* Cs4K3LiBr8 in R-3m: r2SCAN+rVV10 volume 38.6 A^3/atom
* Y3NiPt2Zn3 in P-62m: r2SCAN meta-GGA volume 18.9 A^3/atom
* RbAgF2 in R-3m: HSE06 hybrid DFT volume 26.3 A^3/atom
* MgAgI3 in R-3: DFT (PBEsol) volume 33.3 A^3/atom
* GaZr4N3 in P63/mmc: r2SCAN meta-GGA volume 14.1 A^3/atom
* Ba3Ta2Nb4Si4O26 in Cm: r2SCAN meta-GGA volume 14.1 A^3/atom
* GaPTe2 in R-3m: r2SCAN meta-GGA volume 24.4 A^3/atom
* L12 Zr3In: r2SCAN meta-GGA volume 22.3 A^3/atom [experimental value: volume 22.18 Å³/atom (diffraction)]
* Cu5Si2 in P6_3cm: r2SCAN meta-GGA volume 12.1 A^3/atom
* Y2HfZrRh12 in I4/mmm: PET-OMat-S (machine-learned potential) volume 15.9 A^3/atom
* Ge2H2Cl4 in P21/c: rVV10 volume 22.7 A^3/atom
* CsRbCuAs in Ama2: r2SCAN+rVV10 volume 32.1 A^3/atom